{"formula": "Cu₃S₂", "sg": "R3̄m", "xc": "DFT-r2SCAN", "density [g/cm3]": 5.41, "formation energy with respect to competing phases [meV/atom]": 33, "cohesive energy [eV/atom]": 3.75, "DOS(EF) [per eV per atom]": 0.56}
{"formula": "NbTa₄Ti", "sg": "P3̄m1", "xc": "DFT-r2SCAN", "C11 [GPa]": 248, "C12 [GPa]": 155, "C13 [GPa]": 135, "C33 [GPa]": 234, "C44 [GPa]": 47.9, "C14 [GPa]": -2.2}
{"formula": "Mg14ZnCoO16", "sg": "P4/mmm", "case": "at 600 K", "xc": "r2SCAN+U", "median phonon mean free path for heat conduction [nm]": 65, "median vg of heat-carrying phonons [km s⁻¹]": 5.8, "median relaxation time of heat-carrying phonons [ps]": 12}
{"formula": "C15H17FN2O2", "sg": "P-1", "xc": "DFT-HSE06", "theoretical Eg [eV]": 4.0}
{"formula": "MgIn2Te2Se2", "sg": "C2", "case": "electrons", "xc": "r2SCAN + SOC", "maximum S²σ/τ at 300 K [×10¹⁰ W/(m K² s)]": 3.4, "maximum S²σ/τ at 600 K [×10¹⁰ W/(m K² s)]": 13, "maximum S²σ/τ at 900 K [×10¹⁰ W/(m K² s)]": 26}
{"formula": "F₈Rb₃Ti", "sg": "Cmcm", "xc": "DFT-HSE06", "largest magnitude of the magnetisation integrated over one F-centred atomic sphere [μ_B]": 0.48}
{"formula": "Ba4MnSn3O12", "sg": "Im-3m", "case": "(110) surface, ending in half a plane of O over Ba2Sn2O2, from the bulk band edges", "xc": "r2SCAN+U", "CBM depth below vacuum [eV]": 5.1}
{"formula": "O₃TiV", "sg": "R3c", "xc": "CHGNet 0.3.0 (machine-learned potential)", "remark": "not the ground state", "average volume per atom [A^3/atom]": 11}
{"formula": "ZnSbAsO6", "sg": "P-31c", "xc": "DFT-r2SCAN", "static k value": 13}
{"formula": "Ba2P", "sg": "R-3m", "case": "(0001) surface", "xc": "RPBE", "ΔE_ads of undissociated N₂ at the RPBE level [eV]": -0.51}
{"formula": "MgPa2O6", "sg": "Pnnm", "xc": "DFT-r2SCAN", "Pa 6d PDOS per atom integrated over occupied states": 1.5, "band center ε_6d − E_VBM of occupied Pa states [eV]": -3.18, "Pa 5f PDOS per atom integrated over occupied states": 1.4, "band center ε_5f − E_VBM of occupied Pa states [eV]": -1.89, "O 2p PDOS per atom integrated over occupied states": 4.7, "band center ε_2p − E_VBM of occupied O states [eV]": -2.17}
{"formula": "Ba2Nb2O7", "sg": "C2/m", "xc": "DFT-PBEsol", "density [g/cm3]": 4.329, "mean nearest-neighbor separation [angstrom]": 1.986, "a-axis lattice constant [angstrom]": 7.864, "length of lattice vector b [angstrom]": 10.46, "unit-cell parameter c [angstrom]": 5.454, "angle β between the conventional lattice vectors a and c [°]": 101.8}
{"formula": "BeCrLa₃S₇", "sg": "P6₃", "case": "evaluated at temperature T = 600 K", "xc": "DFT-r2SCAN", "cubic-to-harmonic force ratio in percent at classical thermal displacements": 25, "percent of heat-carrying phonon scattering due to four-phonon processes": 9, "Wigner coherence term as a percentage of total κL": 21}
{"formula": "Cl₆IrK", "sg": "F4̄3m", "xc": "r2SCAN+rVV10", "average Bader volume of K [Å³]": 20.6, "average Bader volume of Ir [Å³]": 13.4, "average Bader volume of Cl [Å³]": 28.6}
{"formula": "HfMgN₃Ta", "sg": "P6̄m2", "case": "(101̄0) slab", "xc": "DFT-r2SCAN", "surface energy per unit area [J/m²]": 2.0}
{"formula": "NiY₂Zn", "case": "film, in (110) orientation,, approximately 10 Å thick, with Cu on the outermost Y sites", "xc": "HSE12", "work function φ [eV]": 3.9}
{"formula": "Cu₆RhSr₂Zn", "sg": "C2/m", "xc": "DFT-r2SCAN", "worst-axis resistivity scaling figure of merit ρ0 × λ [×10⁻¹⁶ Ω m²]": 38.2}
{"formula": "AuGa7", "sg": "Fm-3m", "xc": "DFT-PBEsol", "density [g/cm3]": 8.175, "mean nearest-neighbor separation [angstrom]": 2.908, "a-axis lattice constant [angstrom]": 8.226, "mean distance between the gold site and the 12 closest atoms [angstrom]": 2.908}
{"formula": "CrKSe₂", "sg": "R3m", "xc": "DFT-r2SCAN", "average volume per atom [A^3/atom]": 24}
{"formula": "CeO₄Sr₂", "sg": "Pbam", "case": "evaluated at temperature T = 600 K", "xc": "DFT-r2SCAN", "frequency at which the normalised accumulated lattice thermal conductivity for 100 nm crystallites reaches 50% [cm-1]": 77, "frequency at which the normalised accumulated lattice thermal conductivity for 100 nm crystallites reaches 90% [cm-1]": 207}
{"formula": "BaCuDy₂O₅", "sg": "Pnma", "xc": "DFT-r2SCAN", "root-mean-square displacement of barium atoms along a at 298 K [angstrom]": 0.079, "rms displacement of Ba along the b axis at 298 K [angstrom]": 0.080, "square root of the c-axis mean-square displacement (MSD) of Ba at 298 K [angstrom]": 0.093, "root-mean-square displacement of dysprosium atoms along a at 298 K [angstrom]": 0.060, "rms displacement of Dy along the b axis at 298 K [angstrom]": 0.061, "square root of the c-axis mean-square displacement (MSD) of Dy at 298 K [angstrom]": 0.061}
{"formula": "NiRbSe₂", "sg": "C2/c", "xc": "PBEsol+DMFT", "largest paramagnetic-state d-shell local moment at long times [μ_B]": 0.086, "maximum equal-time d-shell moment [μ_B]": 1.038, "quasiparticle mass enhancement 1/Z": 1.188}
{"formula": "cubic perovskite KNbO₃", "case": "under 8 GPa", "xc": "PET-MAD-S 1.6+D3(BJ) (machine-learned potential)", "average volume per atom [A^3/atom]": 12, "experimental value": "KNbO3 (P4mm) at ambient pressure: volume 12.98 Å³/atom (diffraction)"}
{"formula": "infinite-layer CuO₂Sr", "sg": "P4/mmm", "case": "rhenium replacing strontium (ReSr), site fraction 1/8", "xc": "DFT-r2SCAN", "remark": "doubtful: differences from other cells or methods may come from unequal k-meshes, smearings or other settings", "maximum atom-resolved spin moment [μ_B]": 1.327}
{"formula": "La2Ni5Ga4", "sg": "Fmmm", "xc": "DFT-r2SCAN", "C11 [GPa]": 168, "C12 [GPa]": 73.0, "C13 [GPa]": 108, "C22 [GPa]": 125, "C23 [GPa]": 80.1, "C33 [GPa]": 172}
{"formula": "I₂O₈Pu", "sg": "P2₁/c", "xc": "r2SCAN+rVV10", "average volume per atom [A^3/atom]": 16}
{"formula": "O₆Pb₂SbY", "sg": "C2/c", "xc": "r2SCAN shifted to the HSE06 gap", "n(0)": 2.22, "electronic contribution to the dielectric constant": 4.92, "RI at 589 nm": 2.29, "long-wavelength birefringence": 0.006, "Δn at 589 nm": 0.005, "reciprocal dispersive power": 23}
{"formula": "Bi₅LaO₉", "sg": "Cm", "xc": "r2SCAN+rVV10", "magnetic moment [μB/atom]": 0.0}
{"formula": "AgBi₃O₆", "sg": "P2₁/c", "xc": "DFT-r2SCAN", "Ag 4d PDOS per atom integrated over occupied states": 9.8, "band center ε_4d − E_VBM of occupied Ag states [eV]": -1.86, "Bi 6s PDOS per atom integrated over occupied states": 1.5, "band center ε_6s − E_VBM of occupied Bi states [eV]": -8.81, "Bi 6p PDOS per atom integrated over occupied states": 1.3, "band center ε_6p − E_VBM of occupied Bi states [eV]": -4.15}
{"formula": "C₃Mo₄Ta₂", "sg": "C2/m", "case": "C2/m-type order, 39% pairs of dissimilar atoms", "xc": "DFT-r2SCAN", "density [g/cm3]": 11.14, "mean nearest-neighbor separation [angstrom]": 2.128, "a-axis lattice constant [angstrom]": 10.88, "length of lattice vector b [angstrom]": 3.071, "unit-cell parameter c [angstrom]": 7.134, "angle β between the conventional lattice vectors a and c [°]": 102.0}
{"formula": "KMnMo₂O₈", "sg": "P1̄", "xc": "DFT-HSE06", "theoretical Eg [eV]": 3.2}
{"formula": "BeO", "sg": "P4₂/mnm", "case": "(110)-plane biaxial strain: +4.5%, cell clamped out of plane", "xc": "r2SCAN+D3(BJ)", "lowest q = 0 optical phonon frequency ν_opt (minus sign if imaginary) [cm-1]": 205.1, "mean high-frequency relative permittivity": 2.902, "directionally averaged long-wavelength refractive index": 1.704, "experimental value": "unstrained BeO (alpha, P63mc): electronic permittivity 3 (300 K, approximate); unstrained BeO (bromellite (wurtzite type), P63mc): refractive index 1.719 (at 589 nm)"}